Within r²SCAN+U, MgWF6 [R-3, No. 148] is found to have a volume of 13 Å³ per atom.

Within PET-OMAD-S+D3(BJ) (machine-learned potential), wurtzite beryllium oxide [P6_3mc, No. 186] ((10-10)-plane biaxial strain: +1%) is found to have a volume of 7 Å³ per atom. In experiments on unstrained BeO (P63mc), the volume is 6.90 Å³/atom (diffraction).

MgTa3B8 [P6/mmm, No. 191] was studied in HISS+SOC, where its volume equals 9 Å³ per atom.

Ba2Sr2PbGeS8 [Pm, No. 6] was studied in PET-OMAD-S+D3(BJ) (machine-learned potential), where its volume equals 26 Å³ per atom.

RbMnTc2O8 [P-3, No. 147] was studied in r²SCAN, where its volume equals 17 Å³ per atom.

Fe2O3 [Ia-3] was studied in r²SCAN+U, where its volume equals 10 Å³ per atom. In the lab, Fe2O3 (R-3c) shows a volume of 10.06 Å³/atom (diffraction).

Sc2TaFe2 [Cmmm] was studied in MACE-MPA-0 (machine-learned potential), where its volume equals 17 Å³ per atom.

Within HSE, WNi2 [Cmcm, No. 63] is found to have a volume of 12 Å³ per atom.

Within GGA-PBEsol, ordered Zn0.4Cd0.6S0.2Se0.8 [Imm2, No. 44] is found to have a volume of 25 Å³ per atom.

Within r²SCAN, Ga2Ge2S5 [Pna2_1, No. 33] is found to have a volume of 23 Å³ per atom.

Y5Ga3 [P4/ncc, No. 130] was studied in r²SCAN, where its volume equals 26 Å³ per atom. In the lab, it shows a volume of 25.85 Å³/atom (diffraction).

GaAlB2As4 [Amm2] was studied in MS2, where its volume equals 18 Å³ per atom.

LaYZnIn [F-43m, No. 216] was studied in r²SCAN, where its volume equals 27 Å³ per atom.

Hf4GeC3 [Pm-3m, No. 221] was studied in r²SCAN, where its volume equals 14 Å³ per atom.

Within PET-OMat-S (machine-learned potential), PtPdCo2Ni2 [Imm2, No. 44] is found to have a volume of 13 Å³ per atom.

Li4Ni3Sn3Nb2O16 [Cm, No. 8] was studied in r²SCAN+U, where its volume equals 11 Å³ per atom.